According to lab measurements, EuZn2P2 (P-3m1, Z = 1, single crystal, 293 K, single-crystal XRD) has a conventional cell volume of 101.3 Å³.
In the laboratory, Ce(OH)3 (hexagonal, P63/m, Z = 2) shows a conventional cell volume of 139.8 Å³.
In the laboratory, MgTe (wurtzite, P63mc, 4 atoms per cell) shows a conventional cell volume of 129.7 Å³.
According to lab measurements, LiAg (CsCl type, Pm-3m, 2 atoms per cell) has a conventional cell volume of 31.79 Å³.
In the laboratory, Ga2SbTe4Cl7 (P21/c, 56 atoms per cell, 123 K, diffraction) shows a conventional cell volume of 1730 Å³.
In the laboratory, H2C3S2 (P21/c, 28 atoms per cell, 290 K, diffraction) shows a conventional cell volume of 402.5 Å³.
In the laboratory, Cs3CoCl5 (I4/mcm, 36 atoms per cell, diffraction) shows a conventional cell volume of 1187 Å³.
In the laboratory, Sr4Ru3O10 (Cmce, 68 atoms per cell, diffraction) shows a conventional cell volume of 875.2 Å³.
In the laboratory, Cs2Na2B10O17 (C2/c, Z = 4, diffraction) shows a conventional cell volume of 1515 Å³.
In the laboratory, Mg7As6H4O24 (P-1, Z = 1, 293 K, diffraction) shows a conventional cell volume of 458.2 Å³.
According to lab measurements, Tb2CuH4S2O12 (P21/c, Z = 2, 293 K, diffraction) has a conventional cell volume of 450.1 Å³.
In the laboratory, PrAlO3 (R-3c, hexagonal axes, 30 atoms per cell, diffraction) shows a conventional cell volume of 323.5 Å³.
In the laboratory, SrGa2S4 (orthorhombic layered, Fddd, 224 atoms per cell, single crystal, 293 K, Fddd setting, single-crystal XRD) shows a conventional cell volume of 5222 Å³.
According to lab measurements, BaFe18O27 (P63/mmc, Z = 2, diffraction) has a conventional cell volume of 983.3 Å³.
In the laboratory, La9Sb5O5 (P4/n, Z = 2, diffraction) shows a conventional cell volume of 1013 Å³.
According to lab measurements, CeCu2Si2 (ThCr2Si2 type, I4/mmm, 10 atoms per cell) has a conventional cell volume of 167.1 Å³.
According to lab measurements, KTaO3 (perovskite, cubic, Pm-3m, Z = 1, 298 K) has a conventional cell volume of 63.45 Å³.
According to lab measurements, Mg2Ge (CaF2 type, Fm-3m, 12 atoms per cell, powder X-ray diffraction) has a conventional cell volume of 257.7 Å³.
In the laboratory, Zn2Zr (C15 Cu2Mg type, Fd-3m, 24 atoms per cell) shows a conventional cell volume of 404.5 Å³.
In the laboratory, BaMo2P4O16 (P21/c, Z = 2, diffraction) shows a conventional cell volume of 605.9 Å³.
According to lab measurements, HoFeO3 (orthorhombic GdFeO3-type perovskite, Pnma, 20 atoms per cell, 300 K, Pbnm setting, powder XRD) has a conventional cell volume of 224.8 Å³.
According to lab measurements, SrAlF5 (P21/c, Z = 8, 295 K, diffraction) has a conventional cell volume of 714.7 Å³.
In the laboratory, NbCo2 (C36, P63/mmc, Z = 8) shows a conventional cell volume of 300.8 Å³.
In the laboratory, Gd3B3N6 (rhombohedral, R-3c, hexagonal axes, 72 atoms per cell, X-ray diffraction) shows a conventional cell volume of 830.5 Å³.